Computed values

- SmRuAsO [P4/nmm]: r2SCAN lattice vibrational free energy at 50 K 42 meV atom⁻¹, lattice vibrational free energy at 100 K 39 meV atom⁻¹, lattice vibrational free energy at 200 K 24 meV atom⁻¹, lattice vibrational free energy at 298 K 0.0 meV atom⁻¹, lattice vibrational free energy at 600 K -117 meV atom⁻¹, lattice vibrational free energy at 1000 K -330 meV atom⁻¹
- 2H-WS₂ [P6₃/mmc], +1.12% [11-20]/[0001] shear strain: HSE06+D3 mean distance to the closest neighbouring atom 2.391 Å, smallest first-neighbour distance of sulfur 2.391 Å, maximum first-shell bond length around sulfur 2.391 Å
- Ge₂SSe [Pmn2₁], +1.6% biaxial strain parallel to (010): HSE06@PBE computed energy band gap 1.66 eV; vs measured: unstrained Ge2SSe (alloy, Pnma): band gap 1.28 eV (optical absorption)
- Sc₃GaO [Pmmm]: PBEsol lowest q = 0 optical phonon frequency ν_opt (minus sign if imaginary) 107.1 cm^-1, e-ph coupling constant 0.309, electronic mean free path at T = 300 K 5.895 nm
- PdAu5Zn4 [P4/mmm]: r2SCAN unscreened plasma energy of the conduction electrons 8.08 eV, lowest of the three principal unscreened plasma energies 7.57 eV, LSPR quality factor −ε′/ε″ (λ = 633 nm) 1.4, opaque-surface solar absorptance α_sol 21 %, luminous transmittance of a 10 nm thick film 31 %, width of the photon-energy range with hyperbolic dispersion 0.00 eV
- CS₂ [P4₂/mnm], pressure: 2 GPa: HSE06+BSE lowest direct exciton binding energy 1.329 eV, energy of the lowest optically active exciton 2.114 eV
- Cs₄KAt₅ [I4/mmm]: r²SCAN+rVV10 average Bader charge of Cs 0.79 e, average Bader charge of K 0.85 e, average Bader charge of At -0.80 e
- AlGaN (12.5% Al)/In₀.₃₁₂₅Al₀.₅₆₂₅Ga₀.₁₂₅N heterojunction, pseudomorphic on ZnO(0001): HSE06 + spin-orbit coupling conduction band offset of the second layer with respect to the first layer -0.296 eV, computed bandgap of the first layer 3.247 eV
- Hf3Co4Zn [R-3m]: PBEsol ΔHf -0.36 eV/atom
- Ag2NpSe3 [P31m]: r²SCAN+rVV10 effective mass of conduction electrons within the a–b plane 31 m₀
- Sr₂Ir₄AlSi₃ [P-4m2]: r2SCAN Sr 4d projected DOS at the Fermi level (states/eV per Sr atom) 0.33, Ir 5d projected DOS at the Fermi level (states/eV per Ir atom) 0.32, Al 3p projected DOS at the Fermi level (states/eV per Al atom) 0.33, Si 3p projected DOS at the Fermi level (states/eV per Si atom) 0.28
- PbSnTe₂ [P4/mmm], (110) surface, terminated by PbSnTe₂ over PbSnTe₂, from the bulk band edges: r²SCAN+rVV10 surface electron affinity χ 3.90 eV
- C₁₄H₁₂BrClN₂O₄ [P2₁]: r²SCAN+rVV10 computed Eg (direct) 3.04 eV
- K₄Bi₂O₅ [P-1]: r2SCAN distance to the convex hull 3 meV atom⁻¹, cohesive energy (E_coh) 3.52 eV/atom, mass density 4.79 g/cc, DFT+SOC formation energy -1.449 eV/atom
- LiNbCoAl [F-43m]: r2SCAN shortest Li–Al bond length 2.56 Å, shortest Li–Nb bond length 2.56 Å, shortest Nb–Co bond length 2.56 Å
- Ba₂Cu₃O₆ [P2/m]: r2SCAN electron effective mass in a direction tilted 7 degrees from the c axis 1.0 m₀, mn* at 7° to the bc-plane normal 4.2 m₀, electron effective mass along the b axis 6.3 m₀
- Pd7InSn2 [I4/mmm]: r2SCAN real part of the dielectric function at 633 nm -9.1, imaginary dielectric function ε2(633 nm) 19
- Sc4RuIr [P4/mmm]: r2SCAN bulk elastic modulus 79 GPa
- Ca4NTe2 [I4/mmm]: r²SCAN+rVV10 electronic density of states at the Fermi level N(EF) 0.46 per eV per atom
- LaCr₂P₂ [I4/mmm]: r2SCAN (remark: metallic, and in good metals electrons carry most of the heat) Pugh's ductility index (B/G) 1.72, speed of longitudinal sound waves 5.16 km s⁻¹, speed of sound (transverse waves) 2.95 km s⁻¹, average acoustic velocity 3.28 km s⁻¹, TD 372 K, κ_min 0.89 W/mK
- Na₃LuSi₂O₇ [P6₃/m]: r2SCAN zz component of the Si electric-field-gradient tensor in its principal axis system 2.68 ×10²¹ V/m², silicon electric field gradient (EFG) asymmetry parameter 0.31
- Be₂Sn₂As₃P [C2], Sb atom occupying a Sn lattice site, under the most favorable growth conditions for the defect: r²SCAN with HSE06 band edges formation energy with the Fermi level at midgap 1.16 eV
- C₁₀H₁₂N₂NiO₆S₂ [P-1]: r²SCAN+rVV10 shortest H–O bond length 0.98 Å, shortest H–C bond length 1.08 Å, shortest N–C bond length 1.34 Å, NN C–C separation 1.38 Å, shortest O–S bond length 1.52 Å, shortest N–Ni bond length 2.05 Å
- LiAl2AsSe2 [I-4m2], temperature: 300: Boltzmann equation in PET-MAD, on a structure that the potential relaxed and DFT didn't directionally averaged lattice contribution to the thermal conductivity at 300 K (MLFF + BTE) 23.22 W/mK, lattice contribution to the thermal conductivity at 300 K, maximum over all directions (Boltzmann transport, machine-learnt potential) 30.55 W/mK, MLIP-BTE phonon thermal conductivity at 300 K, minimised over all directions 8.55 W/mK, max-to-min anisotropy ratio of the phonon thermal conductivity at 300 K from BTE calculations with a machine-learned force field 3.57, mean phonon thermal conductivity κph at 300 K for isotopically pure material (Boltzmann transport, machine-learned force field) 26.38 W/mK, average phonon linewidth as a percentage of frequency at 300 K from a BTE calculation with a machine learning potential (MLP) 0.50 %
- PbSnSSe [Pmm2]: optB88-vdW volume per atom 28.6 Å^3/atom
- SrSn₂Se₄ [Fdd2]: vdW-DF3-opt2 (remark: it relaxed far from the starting structure) volume per atom 29.6 Å^3/atom; vs measured: volume 28.99 Å³/atom (293 K, diffraction)
- chalcopyrite InGaAs₂, temperature: 600 K: r²SCAN+rVV10 phonon frequency at which cumulative κ_lat reaches 50% of the total 38 cm^-1, phonon frequency at which cumulative κ_lat reaches 90% of the total 104 cm^-1
- LiSO₃F [C2/m], -1.5% biaxial strain parallel to (001): CHGNet 0.3.0+D3(BJ) (machine-learned potential) lowest q = 0 optical phonon frequency ν_opt (minus sign if imaginary) 54.85 cm^-1
- Sr₂AlNbO₆ [Fm-3m], [110] axis strained uniaxially by -0.8%: r2SCAN mass density 5.524 g/cc, mean distance to the closest neighbouring atom 2.079 Å, smallest first-neighbour distance of strontium 2.731 Å, maximum first-shell bond length around strontium 2.757 Å, average transverse strain 0.190 %
- C13H11CuN3O2S [P-1]: r²SCAN+rVV10 shifted to the HSE06 gap direct-transition absorption onset at α = 1 × 10⁴ cm⁻¹ 3.71 eV, computed E_onset − Eg 0.32 eV, direct-transition absorption onset at α = 10 × 10⁴ cm⁻¹ 4.36 eV, 589 nm absorption coefficient due to k-conserving transitions 0.00 per μm, limiting efficiency of a 0.5-micrometre-thick solar cell based on the direct absorption spectrum 0.6 %
- Ba8NiAgAu2 [P2/m]: r2SCAN mean Bader basin volume V_Bader of Ba 45.2 Å3, mean Bader basin volume V_Bader of Ni 46.3 Å3, mean Bader basin volume V_Bader of Ag 57.2 Å3, mean Bader basin volume V_Bader of Au 55.4 Å3
- RhPd₁₅Bi₄ [P4/mmm]: r2SCAN NN Pd–Pd separation 2.75 Å, shortest Rh–Pd bond length 2.75 Å, shortest Pd–Bi bond length 2.82 Å